First-principles data

a Ti3Ge(101) [I-4]/InF3(01-12) [R-3c] stack was studied in r²SCAN+rVV10 (remark: this method failed a lab check: work of separation), where its work of separation (WoS) equals 3.70 J/m².
Cd6S2SeTe3 (space group P3m1) (+2% uniaxial strain along [0001]) was studied in SevenNet-l3i5 (machine-learned potential), where its E(ε) − E(0) equals 2.066 meV atom⁻¹ and its longitudinal stress in uniaxial tension (+) or compression (−) equals 1.060 GPa.
Within r²SCAN+rVV10, CsBeCrSe3 (space group Cmcm) is found to have an average Cs vibrational frequency ωav of 63 cm-1, an average Be vibrational frequency ωav of 432 cm-1, an average Cr vibrational frequency ωav of 211 cm-1 and an average Se vibrational frequency ωav of 146 cm-1.
Within r²SCAN+rVV10 with HSE06 band edges, Sn on Bi's site in BiInS3 (space group Pnma) (in the growth that favours it most) (remark: further charges may be stable) is found to have a formation energy (charge +3, Fermi level at VBM) of -0.28 eV, a formation energy (charge +2, Fermi level at VBM) of -0.40 eV, a formation energy (charge +1, Fermi level at VBM) of -0.47 eV, a formation energy (charge 0, Fermi level at VBM) of 0.71 eV and a formation energy (charge -1, Fermi level at VBM) of 1.73 eV.
As measured, unstrained Mo2B (I4/mcm) has a volume of 12.15 Å³/atom (diffraction). CuAl2-type Mo2B (+0.5% biaxial strain in the (001) plane) was studied in PET-OMat-S (machine-learned potential), where its atomic volume equals 12.3 A^3/atom.
TiW (space group Pmm2) was studied in HISS, where its calculated electronic band gap equals 0.00 eV.
YCo2SnC (space group Cmcm) was studied in r2SCAN, where its normalized first moment of the occupied Sn 5p projected density of states about EF equals -3.25 eV, its C 2p orbital occupancy per atom equals 3.2 and its normalized first moment of the occupied C 2p projected density of states about EF equals -4.23 eV.
Within r2SCAN, Au2CuGa (space group Amm2) is found to have a ħω_p of 7.59 eV, a root-mean-square Fermi velocity of 11.6 ×10⁵ m/s, a resistivity–mean free path product (ρλ) of 10.1 ×10⁻¹⁶ Ω m², a lowest Drude plasma frequency of 7.53 eV, a maximum Drude plasma frequency of 7.63 eV and a ρλ along the most favorable axis of 9.93 ×10⁻¹⁶ Ω m².
Within r2SCAN, PbCdUO6 (space group Cmmm) is found to have a calculated electronic band gap of 0.62 eV.
VMoIrRh (space group Pmmm) was studied in WC, where its atomic volume equals 14.0 A^3/atom.
Cs2CaHgF6 (space group Fm-3m) was studied in r²SCAN+rVV10, where its bulk modulus K equals 61 GPa.
C12H15BN2 (space group P21/m) was studied in r²SCAN+rVV10, where its crystal density equals 1.24 g/cm^3.
a FeNi(100) [P4/mmm]/RbCaF3(110) [Pm-3m] stack was studied in r²SCAN+rVV10 with HSE06 band edges (remark: this method failed a lab check: a barrier's change between two metals on one substrate), where its ΦBn equals 2.50 eV and its ΦBp equals 6.22 eV.
Sn2CdHgTe4 (space group P2/m) was studied in BLYP, where its DOS within ~0.2 eV of EF equals 0.240 states/eV per atom.
KNbTe2 (space group P21/m) was studied in r²SCAN+rVV10, where its G equals 26 GPa and its tensile modulus equals 65 GPa.
Within r²SCAN+SOC, MnV2Se4 (space group C2/m) is found to have a V orbital moment for magnetization along the b axis of -0.017 μB.